Computed values

K3Tl2InI6 [Cm] by r²SCAN → volume 45 Å³ per atom
Lu₆UO₁₂ [R-3] by r²SCAN → volume 13 Å³ per atom
Co3Rh5 [Cmmm] by r²SCAN → volume 13 Å³ per atom
BaSnTeO6 [P312] by r²SCAN → volume 16 Å³ per atom
WCuAl [P3₁12] by PBEsol → volume 14 Å³ per atom
Mn₂CoAu [P4/mmm] by r²SCAN → volume 14 Å³ per atom
La₄In₂S [C2/m] by r²SCAN → volume 32 Å³ per atom
spinel CdAl₂O₄ [Fd-3m] by SCAN → volume 10 Å³ per atom
Ti₃Te₄ [C2/m], at a pressure of 1.5 GPa by PET-OMat-S (machine-learned potential) → volume 24 Å³ per atom
Ge₂SnSSe₂ [I4mm] by PBEsol → volume 23 Å³ per atom
BaCrMoTe₄ [P-1] by r²SCAN → volume 32 Å³ per atom
Pd₃Au [I4/mmm] by EAM (force field) → volume 15 Å³ per atom
CsGaS₂-mC16 [C2/c] by r²SCAN → volume 32 Å³ per atom [measured: volume = 30.83 Å³/atom (diffraction)]
MnNi [P4/mmm] by revPBE+D3 → volume 11 Å³ per atom [measured: volume = 11.89 Å³/atom (diffraction)]
K₄AuI₃ [Cmmm] by r²SCAN+rVV10 → volume 41 Å³ per atom
Nb₅Fe [P4/mmm], (001) biaxial strain, ε = +0.8% by MEAM (force field) → volume 17 Å³ per atom
BiSb3Se6 [C2/c] by PBEsol → volume 25 Å³ per atom
Ni₂Te [Cmcm] by LDA → volume 16 Å³ per atom
SrAg₆F₈ [R-3], uniaxial [1-100] strain of +3% by PBEsol → volume 15 Å³ per atom
Au4CuZnGa2 [P4/mmm] by r²SCAN → volume 16 Å³ per atom
LiMn₂Al [F-43m] by r²SCAN → volume 14 Å³ per atom
MnP-type PdSi [Pnma], at a pressure of 3 GPa by optPBE-vdW → volume 15 Å³ per atom [measured: PdSi (Pnma) at ambient pressure: volume = 14.51 Å³/atom (diffraction)]
K₃Ba₂UO₆ [C2/m] by r²SCAN+U → volume 19 Å³ per atom
KScPuCl₆ [P-31c] by r²SCAN+rVV10 → volume 30 Å³ per atom